[r2SCAN+rVV10] Hg₂O₃Te (Pma2, #28): electron density of states mass = 0.64 m_e, effective density of conduction states at 300 K = 1.3e+19 per cm³, distance to the next conduction band = 0.19 eV, hole mass = 0.86 m_e, hole density of states mass = 1.1 m_e, effective density of valence states at 300 K = 3.1e+19 per cm³
[r2SCAN+U] Li3Mg2UO6 (C2/m): electron density of states mass = 8.1 m_e, effective density of conduction states at 300 K = 5.7e+20 per cm³, distance to the next conduction band of its spin = 0.00 eV, distance to the conduction bottom of the other spin = 0.08 eV, hole mass = 49 m_e, hole density of states mass = 18 m_e
[r2SCAN meta-GGA] N₂OZr₂ (P1, #1): electron density of states mass = 0.74 m_e, effective density of conduction states at 300 K = 1.6e+19 per cm³, distance to the next conduction band = 0.63 eV, hole mass = 2.5 m_e, hole density of states mass = 4.7 m_e, effective density of valence states at 300 K = 2.5e+20 per cm³
[r2SCAN meta-GGA] CsKNpO₄ (I4mm, #107): electron density of states mass = 7.3 m_e, effective density of conduction states at 300 K = 4.9e+20 per cm³, distance to the next conduction band of its spin = 0.00 eV, hole density of states mass = 41 m_e, effective density of valence states at 300 K = 6.6e+21 per cm³, distance to the next valence band of its spin = 0.40 eV
[r2SCAN+rVV10] Cs₂Mn₃Se₄ (Ibam, #72): electron density of states mass = 3.8 m_e, effective density of conduction states at 300 K = 1.9e+20 per cm³, distance to the next conduction band of its spin = 0.02 eV, hole mass = 4.2 m_e, hole density of states mass = 8.2 m_e, effective density of valence states at 300 K = 5.8e+20 per cm³
[r2SCAN meta-GGA] AgF₈Na₂Zn (P-1, #2): electron density of states mass = 22 m_e, effective density of conduction states at 300 K = 2.7e+21 per cm³, distance to the next conduction band of its spin = 0.87 eV, hole mass = 6.6 m_e, hole density of states mass = 11 m_e, effective density of valence states at 300 K = 9.7e+20 per cm³
[r2SCAN+rVV10] Ca₃Sb₃Sm (Cc, #9): electron density of states mass = 3.8 m_e, effective density of conduction states at 300 K = 1.9e+20 per cm³, distance to the next conduction band = 0.00 eV, hole mass = 0.27 m_e, hole density of states mass = 0.28 m_e, effective density of valence states at 300 K = 3.7e+18 per cm³
[r2SCAN meta-GGA] F₅MgRb₂Tl (Immm, #71): electron density of states mass = 0.90 m_e, effective density of conduction states at 300 K = 2.2e+19 per cm³, distance to the next conduction band = 2.10 eV, hole mass = 2.4 m_e, hole density of states mass = 5.5 m_e, effective density of valence states at 300 K = 3.3e+20 per cm³
[r2SCAN meta-GGA] Ca₃Mn₃N₅ (P-1, #2): electron density of states mass = 4.4 m_e, effective density of conduction states at 300 K = 2.3e+20 per cm³, distance to the next conduction band of its spin = 0.06 eV, hole mass = 4.4 m_e, hole density of states mass = 4.5 m_e, effective density of valence states at 300 K = 2.4e+20 per cm³
[r2SCAN+rVV10] S₂W (P-6m2, #187): electron density of states mass = 2.3 m_e, effective density of conduction states at 300 K = 8.9e+19 per cm³, distance to the next conduction band = 0.79 eV, hole mass = 0.88 m_e, hole density of states mass = 0.91 m_e, effective density of valence states at 300 K = 2.2e+19 per cm³; vs experiment: S2W (single layer, P63/mmc): hole mass 0.4 m_e (monolayer, film, 110 K, ARPES)
[r2SCAN+rVV10] Cl₆CsGeSc (P312, #149): electron density of states mass = 29 m_e, effective density of conduction states at 300 K = 4e+21 per cm³, distance to the next conduction band = 0.00 eV, hole mass = 24 m_e, hole density of states mass = 22 m_e, effective density of valence states at 300 K = 2.6e+21 per cm³
[r2SCAN+rVV10] C₆H₂N₆O₂ (P2₁/c, #14): electron density of states mass = 23 m_e, effective density of conduction states at 300 K = 2.7e+21 per cm³, distance to the next conduction band = 0.00 eV, hole mass = 7.2 m_e, hole density of states mass = 13 m_e, effective density of valence states at 300 K = 1.2e+21 per cm³
[r2SCAN+rVV10] Ba₂CdCl₆ (P2₁/c, #14): electron density of states mass = 0.63 m_e, effective density of conduction states at 300 K = 1.3e+19 per cm³, distance to the next conduction band = 0.61 eV, hole mass = 6.5 m_e, hole density of states mass = 10 m_e, effective density of valence states at 300 K = 7.9e+20 per cm³
[r2SCAN meta-GGA] K2SrNp2O7 (I4/mmm): electron density of states mass = 5.4 m_e, effective density of conduction states at 300 K = 3.1e+20 per cm³, distance to the next conduction band of its spin = 0.00 eV, hole mass = 2.9 m_e, hole density of states mass = 3.6 m_e, effective density of valence states at 300 K = 1.7e+20 per cm³
[r2SCAN+rVV10] Ce₂Na₃NpSe₆ (C2/m, #12): electron density of states mass = 1.1 m_e, effective density of conduction states at 300 K = 2.9e+19 per cm³, distance to the next conduction band of its spin = 0.08 eV, distance to the conduction bottom of the other spin = 0.32 eV, hole density of states mass = 17 m_e, effective density of valence states at 300 K = 1.8e+21 per cm³
[r2SCAN+rVV10] AgBr₄CdCs (P2₁/m, #11): electron density of states mass = 0.36 m_e, effective density of conduction states at 300 K = 5.5e+18 per cm³, distance to the next conduction band = 1.28 eV, hole mass = 1.6 m_e, hole density of states mass = 5.4 m_e, effective density of valence states at 300 K = 3.1e+20 per cm³
[r2SCAN meta-GGA] SrCu2Se2 (Fddd): electron density of states mass = 0.15 m_e, effective density of conduction states at 300 K = 1.5e+18 per cm³, distance to the next conduction band = 0.19 eV, hole mass = 0.49 m_e, hole density of states mass = 0.45 m_e, effective density of valence states at 300 K = 7.5e+18 per cm³
[r2SCAN+U] NiCO3 (R-3c): electron density of states mass = 16 m_e, effective density of conduction states at 300 K = 1.5e+21 per cm³, distance to the next conduction band of its spin = 0.12 eV, hole mass = 3.8 m_e, hole density of states mass = 9.8 m_e, effective density of valence states at 300 K = 7.7e+20 per cm³
[r2SCAN meta-GGA] AsFO₄RbSc (Pna2₁, #33): electron density of states mass = 0.65 m_e, effective density of conduction states at 300 K = 1.3e+19 per cm³, distance to the next conduction band = 0.12 eV, hole mass = 21 m_e, hole density of states mass = 14 m_e, effective density of valence states at 300 K = 1.3e+21 per cm³
[r2SCAN meta-GGA] N₆PuSr₃Y₂ (C2/m, #12): electron density of states mass = 5.4 m_e, effective density of conduction states at 300 K = 3.1e+20 per cm³, distance to the next conduction band of its spin = 0.04 eV, distance to the conduction bottom of the other spin = 0.46 eV, hole mass = 1.1 m_e, hole density of states mass = 1.1 m_e
[r2SCAN+rVV10] Cl₂OSi (P-1, #2): electron density of states mass = 0.54 m_e, effective density of conduction states at 300 K = 1e+19 per cm³, distance to the next conduction band = 1.07 eV, hole mass = 4.1 m_e, hole density of states mass = 6.0 m_e, effective density of valence states at 300 K = 3.7e+20 per cm³
[r2SCAN+rVV10] C24H27NO6 (P1): electron density of states mass = 7.5 m_e, effective density of conduction states at 300 K = 5.2e+20 per cm³, distance to the next conduction band = 0.66 eV, hole mass = 4.0 m_e, hole density of states mass = 5.8 m_e, effective density of valence states at 300 K = 3.5e+20 per cm³
[r2SCAN meta-GGA] Ag₂F₃ (C2/c, #15): electron density of states mass = 5.8 m_e, effective density of conduction states at 300 K = 3.5e+20 per cm³, distance to the next conduction band of its spin = 0.00 eV, hole mass = 3.3 m_e, hole density of states mass = 3.4 m_e, effective density of valence states at 300 K = 1.6e+20 per cm³
[r2SCAN meta-GGA] FNZr (R-3m, #166): electron density of states mass = 4.1 m_e, effective density of conduction states at 300 K = 2.1e+20 per cm³, distance to the next conduction band = 1.43 eV, hole mass = 1.3 m_e, hole density of states mass = 5.3 m_e, effective density of valence states at 300 K = 3.1e+20 per cm³
[r2SCAN+rVV10] RbK2CaI5 (Immm): electron density of states mass = 0.39 m_e, effective density of conduction states at 300 K = 6.1e+18 per cm³, distance to the next conduction band = 0.46 eV, hole mass = 1.4 m_e, hole density of states mass = 5.4 m_e, effective density of valence states at 300 K = 3.2e+20 per cm³
[r2SCAN+U] ZnNi2WO6 (R3): electron density of states mass = 8.3 m_e, effective density of conduction states at 300 K = 6e+20 per cm³, distance to the next conduction band of its spin = 0.11 eV, hole mass = 3.8 m_e, hole density of states mass = 8.1 m_e, effective density of valence states at 300 K = 5.8e+20 per cm³
[r2SCAN meta-GGA] As₂BaCaO₇ (P-1, #2): electron density of states mass = 0.51 m_e, effective density of conduction states at 300 K = 9e+18 per cm³, distance to the next conduction band = 1.27 eV, hole mass = 8.7 m_e, hole density of states mass = 10 m_e, effective density of valence states at 300 K = 8.4e+20 per cm³
[r2SCAN+U] F₃FeIn (I4/mcm, #140): electron density of states mass = 0.50 m_e, effective density of conduction states at 300 K = 8.7e+18 per cm³, distance to the next conduction band of its spin = 1.23 eV, hole density of states mass = 29 m_e, effective density of valence states at 300 K = 4e+21 per cm³, distance to the next valence band of its spin = 0.67 eV
[r2SCAN+U] Cl₆InMgU (P-31c, #163): electron density of states mass = 4.2 m_e, effective density of conduction states at 300 K = 2.2e+20 per cm³, distance to the next conduction band of its spin = 0.00 eV, distance to the conduction bottom of the other spin = 0.25 eV, hole density of states mass = 32 m_e, effective density of valence states at 300 K = 4.5e+21 per cm³
[r2SCAN+rVV10] CoTh6Cl15 (Im-3m): electron density of states mass = 4.7 m_e, effective density of conduction states at 300 K = 2.6e+20 per cm³, distance to the next conduction band = 0.00 eV, hole mass = 1.1 m_e, hole density of states mass = 4.9 m_e, effective density of valence states at 300 K = 2.7e+20 per cm³
[r2SCAN+rVV10] O₂Pt (R-3m, #166): electron density of states mass = 3.4 m_e, effective density of conduction states at 300 K = 1.6e+20 per cm³, distance to the next conduction band = 0.54 eV, hole mass = 4.2 m_e, hole density of states mass = 9.0 m_e, effective density of valence states at 300 K = 6.8e+20 per cm³
[r2SCAN+U+rVV10] BaBr₈Fe₂K (P1, #1): electron density of states mass = 6.3 m_e, effective density of conduction states at 300 K = 3.9e+20 per cm³, distance to the next conduction band of its spin = 0.02 eV, distance to the conduction bottom of the other spin = 1.72 eV, hole mass = 33 m_e, hole density of states mass = 7.5 m_e